{"formula": "CoPt₂Cu", "sg": "R-3m", "case": "(11-20) facet, 13.4 Å thick layer", "xc": "r2SCAN", "⟨d_NN⟩ [Å]": 2.579, "separation of the film's two opposite outermost atomic planes [Å]": 12.07, "minimum interatomic distance [Å]": 2.443}
{"formula": "Ca₃BiN", "sg": "P6₃/mmc", "case": "(10-10) facet", "xc": "r2SCAN+rVV10", "remark": "about 1.6 eV less on a face of like energy", "semilocal ionisation potential IP = E_vac − E_V [eV]": 3.56, "surface electron affinity at the semilocal level [eV]": 2.40}
{"formula": "Pd3S8", "sg": "R-3", "xc": "r2SCAN", "L*": 63, "a* value": 16, "CIE 1976 b* coordinate": 15, "CIE 1976 a,b chroma": 22}
{"formula": "thallium cobalt trichloride", "sg": "P6₃/mmc", "case": "-1.6% equibiaxial strain in (10-10)", "xc": "PBEsol", "electronic density of states near the Fermi level (within about 0.2 eV) [states/eV per atom]": 0.931, "spin polarisation of the electronic states near the Fermi level [%]": -81.62, "maximum spin magnetic moment on a single atom [μ_B]": 2.411, "strain energy E_s [meV atom⁻¹]": 2.123, "mean in-plane stress σ_∥ (positive = tensile) [GPa]": -0.903}
{"formula": "C₁₂H₁₆CoN₂O₆", "sg": "C2/c", "xc": "r2SCAN+rVV10", "distance to the convex hull [meV atom⁻¹]": 160, "cohesive energy per atom [eV/atom]": 4.79, "crystal density [g/cc]": 1.71}
{"formula": "calcium metagermanate perovskite", "sg": "Pnma", "xc": "r2SCAN+rVV10", "ΔH_f [eV/atom]": -2.55, "experiment": "CaGeO3 (P-1): formation enthalpy -1280 kJ/mol (298 K, thermochemical tables)"}
{"formula": "BiAsTe₂S", "sg": "R3m", "xc": "rev-vdW-DF2", "volume [A^3/atom]": 28.4}
{"formula": "CdB₃O₃(OH)₅·H₂O", "sg": "P-1", "xc": "r2SCAN+rVV10", "average volume of cadmium atoms by Bader partitioning [Å^3]": 13.7, "average volume of hydrogen atoms by Bader partitioning [Å^3]": 1.8, "average volume of boron atoms by Bader partitioning [Å^3]": 1.3, "average volume of oxygen atoms by Bader partitioning [Å^3]": 14.9}
{"formula": "Ag₅Sb₄", "sg": "I4/mmm", "xc": "r2SCAN", "electronic density of states at the Fermi level N(E_F) [per eV per atom]": 0.29}
{"formula": "RbCsMgBrCl₃", "sg": "I4mm", "case": "+2% equibiaxial strain in (001)", "xc": "PBEsol+D3(BJ)+SOC", "volume [A^3/atom]": 29.8}
{"formula": "Cs₃BAs₂", "sg": "C2/c", "case": "T/K = 300", "xc": "r2SCAN+rVV10", "lattice thermal conductivity along the a axis within a single 100 nm grain [W/(m·K)]": 0.39, "lattice thermal conductivity κ_L of an individual 100 nm crystallite along the b axis [W/(m·K)]": 0.29, "intragrain lattice thermal conductivity along c for a grain size of 100 nm [W/(m·K)]": 0.37}
{"formula": "FeScGeSe5", "sg": "R3m", "xc": "r2SCAN+rVV10", "volume [A^3/atom]": 22.0}
{"formula": "YAl₃N₄", "sg": "Cm", "case": "inner-shell 2p3/2 electrons of Al atoms", "xc": "HSE06", "binding energy with respect to the top of the valence band [eV]": 71.46}
{"formula": "NiZrF₆", "sg": "R-3", "xc": "r2SCAN+U", "bulk elastic modulus [GPa]": 13}
{"formula": "Cu₃ScSe₃", "sg": "R-3", "xc": "r2SCAN", "shear modulus [GPa]": 33.1, "Young's modulus [GPa]": 86.0, "Poisson's ratio ν": 0.30, "crystal density [g/cc]": 6.07, "incompressibility K [GPa]": 70.7, "universal anisotropic index": 0.26, "experiment": "Cu3ScSe3 (trigonal, P-3): density 6.5 g/cm³ (X-ray)"}
{"formula": "Fe₂PtAl₃", "sg": "P4/mmm", "xc": "PBEsol", "volume [A^3/atom]": 12.3}